zinc-blende BN / HSEsol / volume 5.8 Å³/atom [experiment: volume 5.91 Å³/atom (diffraction)]
PuFeCsCl6 (C2) / r²SCAN+U+rVV10 / energy above hull 77 meV/atom / density 3.53 g/cm³ / formation energy with spin-orbit coupling -1.953 eV/atom
Cu3Ni2Y (P6/mmm) / r²SCAN / field gradient Vzz (Cu) 4.59 ×10²¹ V/m² / field gradient's asymmetry (Cu) 0.76 / quadrupole coupling size (Cu) 24.4 MHz / highest NQR line (Cu) 13.3 MHz
PbTlTeI (R3m) / r²SCAN+rVV10 / electrons per atom (filled shells, Te 5s) 1.7 / band centre from the valence band top (filled shells, Te 5s) -10.78 eV / electrons per atom (filled shells, Te 5p) 4.4 / band centre from the valence band top (filled shells, Te 5p) -2.04 eV / electrons per atom (filled shells, I 5p) 5.2 / band centre from the valence band top (filled shells, I 5p) -2.65 eV
BaNiNpSe3 (Cmcm) / r²SCAN+rVV10 / resistivity times mean free path along worst axis 237 ×10⁻¹⁶ Ω m² / spin polarisation of current 100 %
ordered ReAl0.5Ga0.5Si (I-4m2) / HSE / volume 13.4 Å³/atom
Sn4ZnPd3La2 (P-4m2), 119Sn nuclear gamma resonance (NGR) spectrum / r²SCAN / mean isomer shift against CaSnO3 or SnO2 1.75 mm/s
rhombohedral Bi2Te3 (R-3m), sheet, 3 layers / SevenNet-0+D3(BJ) (machine-learned potential) / cleavage energy 0.42 J/m2
brannerite-type ZnV2O6 (C2/m), Cl on O's site, site 4i at 0.35 0 0.89, in the growth that favours it most / r²SCAN with HSE06 band edges / formation energy with Fermi level at valence band top (charge +1) -1.23 eV / formation energy with Fermi level at valence band top (charge 0) 1.18 eV
Pnma SnS(100) on Fm-3m CeO2(111) / r²SCAN+rVV10 with HSE06 band edges / valence offset (film less substrate) 2.45 eV
PdZrHf2 (P4/mmm) / r²SCAN / unscreened plasma energy of free electrons 4.07 eV / least unscreened plasma energy over polarisations 3.83 eV / lowest plasmon 15.56 eV / plasmonic quality −ε1/ε2 at 633 nm 0.46 / sunlight absorbed by an opaque piece 36 % / daylight through a 10 nm film 22 %
AlFeHf (Cmcm), (101) surface / r²SCAN / surface energy 2.22 J/m2
Cu4ZrTi2O8 (P2/m), (12-1) surface / r²SCAN / surface energy 0.67 J/m2
Hg3H2As2O8 (C2/c) / r²SCAN and r²SCAN+rVV10 / electronic permittivity 4.25 / ionic permittivity 6.06 / refractive index 2.06 / birefringence 0.373 / reflectance below the gap 0.120 / electronic polarisability 24.7 Å³ per formula unit
cubic ZrN(100) with a hexagonal BeO(11-20) overlayer / r²SCAN+rVV10 (remark: an idealized interface; this method failed its lab check) / inverse interface capacitance with frozen ions 2.6 m²/F / added equivalent oxide thickness with frozen ions 0.9 Å
ReO3–GaAs(100) interface / r²SCAN / interface energy -0.61 J/m²